Crystal & Symmetry & Functional & Volume by AFQMC [Å³ per atom] & Bulk modulus by AFQMC [GPa] & observed \\
\hline
K2Mg(CO3)2 & R-3m & AFQMC on the volume (with the RPA's size correction and r²SCAN+rVV10's curve) & 11.88 & 59 & bulk modulus = 57 GPa (single crystal, synchrotron single-crystal XRD in a diamond-anvil cell) \\